{"formula": "Fr2NaLiSe2", "sg": "P-4m2", "case": "-1.5% strain applied along the [100] axis", "xc": "HSE06", "volume [Å³/atom]": 33}
{"formula": "KAg(SO4)2", "sg": "P-1", "xc": "r2SCAN", "nearest neighbours (S–O) [Å]": 1.45, "nearest neighbours (Ag–O) [Å]": 2.02, "nearest neighbours (K–O) [Å]": 2.79}
{"formula": "TiNi2Al", "sg": "P63/mmc", "xc": "r2SCAN", "density of states within about 0.2 eV of the Fermi level [states/eV per atom]": 0.666}
{"formula": "MnFeS3", "sg": "P21/m", "xc": "r2SCAN", "elastic constant (C44) [GPa]": 35.8, "elastic constant (C55) [GPa]": 35.1, "elastic constant (C66) [GPa]": 15.4, "elastic constant (C15) [GPa]": 9.6, "elastic constant (C25) [GPa]": -1.7, "elastic constant (C35) [GPa]": 12.5}
{"formula": "Rh2VSn", "sg": "I4/mmm", "xc": "revPBE+D3", "volume [Å³/atom]": 15, "observed": "volume 15.04 Å³/atom (diffraction)"}
{"formula": "a-Hf0.45Mg0.39Zr0.16O1.447N0.109", "xc": "r2SCAN+rVV10", "remark": "a learned potential made the glass", "density [g/cm³]": 6.85}
{"formula": "C8H10BaN2O7", "sg": "C2/c", "case": "(111) surface, ending in 2 H (out of CH4O2) over O, half a plane of H, CH2O2 (out of CH4O2) and H, from the bulk band edges", "xc": "r2SCAN+rVV10", "surface ionization energy [eV]": 6.5}
{"formula": "Ga2TeSe2", "sg": "I41md", "xc": "r2SCAN+rVV10", "formation energy [eV/atom]": -0.6}
{"formula": "silver aluminium sulfide (AgAlS2)", "sg": "Pna21", "xc": "r2SCAN", "remark": "signs depend on the cell's orientation", "electrons' part of the Pockels coefficient (r33) [pm/V]": 0.65, "electrons' part of the Pockels coefficient (r42) [pm/V]": -0.25, "electrons' part of the Pockels coefficient (r23) [pm/V]": -0.26, "electrons' part of the Pockels coefficient (r51) [pm/V]": -0.19, "electrons' part of the Pockels coefficient (r13) [pm/V]": -0.20}
{"formula": "VSe5", "sg": "Cmcm", "xc": "r2SCAN+rVV10", "exfoliation energy [meV/Å²]": 17.2, "exfoliation energy [meV/atom]": 61, "layer work function [eV]": 4.61, "layer thickness between outermost nuclei [Å]": 4.82, "layer spacing in the crystal [Å]": 6.73}
{"formula": "LaAsS3", "sg": "Pna21", "case": "(010) surface, ending in S over 2 S, from the bulk band edges", "xc": "r2SCAN", "surface ionization energy [eV]": 4.6}
{"formula": "Ba2InSbO6", "sg": "Fm-3m", "xc": "r2SCAN", "volume [Å³/atom]": 14}
{"formula": "Fddd TiSi2(001) on P6222 NbSi2(0001)", "xc": "r2SCAN+rVV10", "work of separation [J/m²]": 4.91, "shortest distance across [Å]": 2.55, "contact potential [eV]": -0.47}
{"formula": "orthorhombic copper zinc germanium sulfide", "case": "bands: hse06, direction: fastest, kelvin: 300, field: 100, length: 50, height: 0.72", "xc": "ensemble Monte Carlo (on r2SCAN's valleys corrected by HSE06, with an input set by hand)", "remark": "with an input chosen by hand", "maximum drift velocity of electrons [10⁷ cm/s]": 1.52, "field at which electrons reach 90% of their maximum velocity [kV/cm]": 31, "field at the electrons' peak velocity [kV/cm]": 45, "fall of the electrons' velocity between the field of its maximum and twice that field [%]": 21, "drift velocity of electrons at 100 kV/cm [10⁷ cm/s]": 1.14, "mean energy of electrons at 100 kV/cm [eV]": 0.518}
{"formula": "ScGaAl2O6", "sg": "P-3m1", "case": "+3% strain applied along the [0001] axis", "xc": "r2SCAN", "energy relative to the unstrained cell [meV/atom]": 7.772, "uniaxial stress, positive in tension [GPa]": 8.628}
{"formula": "Ti4CuInN2", "sg": "P-6m2", "xc": "r2SCAN", "electrons per atom (filled shells, Ti 3d)": 2.7, "band centre from the Fermi level (filled shells, Ti 3d) [eV]": -2.39, "electrons per atom (filled shells, Cu 3d)": 9.7, "band centre from the Fermi level (filled shells, Cu 3d) [eV]": -2.97, "electrons per atom (filled shells, In 5s)": 1.1, "band centre from the Fermi level (filled shells, In 5s) [eV]": -5.95}
{"formula": "TiPd8", "sg": "I4/mmm", "xc": "r2SCAN", "width of hyperbolic range [eV]": 0.00, "mean interband ε2 from 800 to 2500 nm": 46}
{"formula": "Y7Co2Se2", "sg": "Imm2", "xc": "r2SCAN", "formation energy [eV/atom]": -0.8}
{"formula": "Li2MgVF6", "sg": "R3", "xc": "r2SCAN+SOC", "orbital moments (spins along c, V) [μB]": -0.026, "orbital moments (spins along a, V) [μB]": -0.025}
{"formula": "Fe4Pt", "sg": "I4/m", "case": "F interstitial", "xc": "r2SCAN", "volume that one added F atom takes up [Å³]": 14.5, "change of the cell's net moment with one F atom added [μB]": 0.88}
{"formula": "InAl2P3", "sg": "Immm", "xc": "GFN1-xTB (tight binding)", "lowest optical phonon at the zone centre (negative if imaginary) [cm⁻¹]": 93.09}
{"formula": "Li5CoO4", "sg": "Aea2", "xc": "r2SCAN+U", "calculated least direct gap [eV]": 1.81}
{"formula": "film of trigonal CaMg2Sb2 (0001) on trigonal CaMg2As2 (10-11)", "xc": "r2SCAN+rVV10", "work of separation [J/m²]": 0.882, "shortest distance across [Å]": 2.52, "interface dipole [eV]": 0.629}
{"formula": "Ba4Tl3InBi3As", "sg": "Cm", "xc": "r2SCAN", "bulk modulus [GPa]": 29}